rutile tin(IV) oxide, point defect Ni_Sn, in the growth that favours it most
functional: r²SCAN with HSE06 band edges
formation energy with Fermi level at valence band top (charge +2): 1.71 eV
formation energy with Fermi level at valence band top (charge +1): 2.31 eV
formation energy with Fermi level at valence band top (charge 0): 2.16 eV
formation energy with Fermi level at valence band top (charge -1): 4.14 eV
formation energy with Fermi level at valence band top (charge -2): 6.62 eV

LaCrFeC2 (I-4m2)
functional: r2SCAN
plasma frequency: 3.34 eV
rms Fermi velocity: 3.55 ×10⁵ m/s
resistivity times mean free path: 16.6 ×10⁻¹⁶ Ω m²
lowest plasma frequency: 3.08 eV
highest plasma frequency: 3.46 eV
resistivity times mean free path along best axis: 16.1 ×10⁻¹⁶ Ω m²

Sr3V2O8 (strontium orthovanadate) (R-3m)
functional: B1WC
computed smallest direct gap: 5.385 eV
measured: band gap = 3.75 eV (powder, UV-vis diffuse reflectance)

AuCd2InS4 (I-42m)
functional: PBEsol
elastic constant C44: 4.72 GPa
Poisson's ratio (Hill average): 0.436
longitudinal speed of sound in a polycrystal: 3.701 km/s
transverse speed of sound in a polycrystal: 1.249 km/s
elastic Debye temperature: 146.2 K

NbIrB3 (Cmcm)
functional: r2SCAN
shear modulus: 166 GPa
Young's modulus: 424 GPa
Poisson ratio: 0.28
density: 11 g/cm³
hydrostatic bulk modulus: 316 GPa
universal anisotropy index: 0.06

Ag5OF5 (C2/m)
functional: HSE06
computed least direct gap: 0.99 eV

NaEuTl2 (Fm-3m)
functional: r2SCAN
wavelength (dip in reflectance): 410 nm
reflectance (dip in reflectance): 52 %

BiCoS (P2_13)
functional: r2SCAN
energy above hull: 157 meV/atom
cohesive energy: 3.50 eV/atom
density: 9.43 g/cm³
formation energy with spin-orbit coupling: -0.152 eV/atom

K2AgSbS4 (I-4)
functional: r²SCAN+rVV10
energy of formation: -0.76 eV per atom

KHgSn (C2/m)
functional: r²SCAN+rVV10
volume: 29.9 Å³ per atom

CsNaMgPb (Ama2), +1.5% uniaxial strain along [001], other dimensions held
functional: PBEsol
remark: doubtful: the average over energy may be far from the value at the Fermi level itself, and can even change the other way
density of states within about 0.2 eV of the Fermi level: 0.399 states/eV per atom

MgZr3N4 (I4/mmm)
functional: PBEsol
remark: without LO-TO splitting
top optical phonon: 550 cm⁻¹

GeAsTe3 (P-31m)
functional: HSE06 with spin–orbit coupling
undoped Seebeck coefficient with scattering by density of states (300 K): -841 μV/K
undoped Seebeck coefficient with scattering by density of states (600 K): -404 μV/K
undoped Seebeck coefficient with scattering by density of states (900 K): -266 μV/K

Sn2Sb2Te5 (P-3m1)
functional: HSE06 with spin–orbit coupling
undoped carriers of each sign (300 K): 7.6e+18 per cm³
undoped carriers of each sign (600 K): 3.2e+19 per cm³
undoped carriers of each sign (900 K): 8.1e+19 per cm³

ZnSe (zinc monoselenide), N_Se–V_Zn pair
functional: HSE06
remark: N_Se–v_Zn can rearrange into a lower defect
transition level above valence band (-2/-3): 2.38 eV
transition level below conduction band (-2/-3): 0.03 eV

MgIBr (P2_1/m)
functional: r²SCAN+rVV10
electron mass (normal to the ab plane): 0.28 m_e
electron mass (along b): 0.28 m_e
electron mass (along a): 0.38 m_e

EuB6 (europium hexaboride) (Pm-3m)
functional: rVV10
lattice constant a: 4.152 Å
measured: a = 4.18 Å (CaB6 type)

W2NiAl3 (R-3m), -4.5% uniaxial strain along [0001], other dimensions held
functional: EAM (force field)
remark: doubtful: it relaxed to a cell whose proportions differ from the given one's by over 8%
energy relative to the unstrained cell: 27.70 meV/atom
uniaxial stress, positive in tension: -13.38 GPa

Ga2PaBr6 (R-3)
functional: r²SCAN+rVV10
electrons per atom (filled shells, Br 4p): 5.2
band centre from the valence band top (filled shells, Br 4p): -3.52 eV

PmScNpO6 (P-31c)
functional: r²SCAN shifted to the HSE06 gap
remark: 4f levels left out
onset of direct absorption at 1 per μm: 3.97 eV
computed onset above band gap: 0.08 eV
onset of direct absorption at 10 per μm: 4.90 eV
direct absorption at 589 nm: 0.00 per μm
efficiency of an ideal solar cell 0.5 μm thick by direct absorption: 0.0 %

CoFeS4 (P2/m)
functional: r2SCAN
log moment slope with log volume: 1.67
hydrostatic bulk modulus: 134 GPa

(101) SrCa2Zn4 surface (Immm), Ca termination above Zn
functional: r2SCAN
work function: 2.96 eV

Zn2Al2Sn (I4/mmm)
functional: r2SCAN
colour CIELAB (L*): 93
colour CIELAB (a*): 0.00
colour CIELAB (b*): 0.00
colour CIELAB (C*): 1

Sc2TaNbO8 (Pnc2)
functional: MACE-MPA-0 (machine-learned potential)
bulk modulus: 186 GPa

Ca2Eu2P2O (I4/mmm)
functional: HSE06
computed least direct gap: 0.71 eV

Ti2RuSi2 (P4/mbm)
functional: PET-OMat-S (machine-learned potential)
remark: without LO-TO splitting
top optical phonon: 461 cm⁻¹

Zr2AlC MAX phase (P63/mmc)
functional: r2SCAN
resistivity times mean free path along worst axis: 63.0 ×10⁻¹⁶ Ω m²

AgInTeS (Cc), point defect Ag_In
functional: r²SCAN+rVV10 with HSE06 band edges
remark: further charges may be stable
unpaired electrons (charge 0): 2
unpaired electrons (charge -1): 1
unpaired electrons (charge -2): 0.00

In3Ga4P6As (R3m), -1.5% biaxial strain in the (0001) plane
functional: MACE-MPA-0+D3(BJ) (machine-learned potential)
remark: without LO-TO splitting
top optical phonon: 373 cm⁻¹

MoIr2 (Pnma)
functional: r2SCAN
density: 18.30 g/cm³
energy above competing phases: -8 meV/atom
cohesive energy: 6.99 eV/atom
states at Fermi level: 0.39 per eV per atom

bixbyite diindium trioxide (Ia-3), Zr_In–V_In pair
functional: HSE06
remark: Zr_In–v_In(+2) can rearrange into a lower defect; the host may rearrange around Zr_In–v_In(+2); the host may rearrange around Zr_In–v_In(+1)
transition level above valence band (+2/+1): 0.53 eV
transition level below conduction band (+2/+1): 2.07 eV

CuAsS2 (Pnma)
functional: HSE06
computed least direct gap: 1.20 eV